{"compound": "In3Al2NAs4", "space_group": "Imm2", "method": "PBEsol", "computed band gap [eV]": 0.00}
{"compound": "Fm-3m NbN(100) on P4/nmm LaOCl(001)", "method": "r2SCAN+rVV10", "remark": "this method failed a lab check: work of separation", "work of separation per unit area [J m⁻²]": 0.394}
{"compound": "MgAg2ZnAl", "space_group": "P3m1", "method": "r2SCAN", "number of electrons in occupied 4d states per Ag atom": 9.8, "silver 4d band centre (filled states only, Fermi level at zero) [eV]": -5.68, "number of electrons in occupied 3d states per Zn atom": 10, "zinc 3d band centre (filled states only, Fermi level at zero) [eV]": -7.41, "number of electrons in occupied 3p states per Al atom": 3.0, "aluminum 3p band centre (filled states only, Fermi level at zero) [eV]": -2.71}
{"compound": "Ti5Si2Te", "space_group": "I4/mcm", "method": "r2SCAN", "number of electrons in occupied 5p states per Te atom": 4.3, "tellurium 5p band centre (filled states only, Fermi level at zero) [eV]": -5.05}
{"compound": "NiPt5", "space_group": "C2/m", "method": "r2SCAN", "main component Vzz of the EFG tensor at Ni [×10²¹ V/m²]": -3.48, "magnitude of the Ni quadrupole coupling constant [MHz]": 13.6, "highest Ni NQR frequency [MHz]": 6.82}
{"compound": "delafossite ScCuO2", "space_group": "R-3m", "method": "r2SCAN", "wavenumber of the lowest-lying optical phonon at the Brillouin zone centre (negative if imaginary) [cm^-1]": 138.0, "⟨ε∞⟩": 5.511, "long-wavelength refractive index n∞ averaged over polarisation directions": 2.348, "Δn (ne − no)": -0.190}
{"compound": "Ba2LaZrO6", "space_group": "C2/m", "method": "r2SCAN", "computed band gap [eV]": 0.00}
{"compound": "Pt2Sn", "space_group": "I4/mmm", "method": "r2SCAN", "avg. Bader vol. (Pt) [Å3]": 21.3, "avg. Bader vol. (Sn) [Å3]": 15.3}
{"compound": "orthorhombic Tb2TiO5", "system": "at 600 kelvin", "method": "r2SCAN", "lattice contribution to the thermal conductivity [W m⁻¹ K⁻¹]": 3.9, "κL (isotopically pure) [W m⁻¹ K⁻¹]": 3.9, "phonon thermal conductivity κph in grains of size 100 nm [W m⁻¹ K⁻¹]": 2.8, "lattice heat diffusivity [mm²/s]": 1.4, "CV [MJ/(m³ K)]": 2.84, "heat-capacity-weighted relative anharmonic linewidth (% of phonon frequency)": 4.6}
{"compound": "Sc2Pt9Sb", "space_group": "P4/mmm", "method": "r2SCAN+rVV10", "modulus of elasticity in shear [GPa]": 81, "Young's modulus (Y) [GPa]": 217}
{"compound": "Sr7Bi3N2", "space_group": "Cmmm", "method": "r2SCAN+rVV10", "lightness (L*)": 61, "redness (a*)": -2, "CIELAB b* (+ yellow, − blue)": -5, "CIE 1976 a,b chroma": 6}
{"compound": "BaFeO3", "space_group": "Pm-3m", "system": "-1.5% (001) biaxial strain", "experimental value": "unstrained BaFeO3 (R3m): volume = 13.08 Å³/atom (293 K, diffraction)", "method": "LDA+U", "V/N [Å³/atom]": 11.5}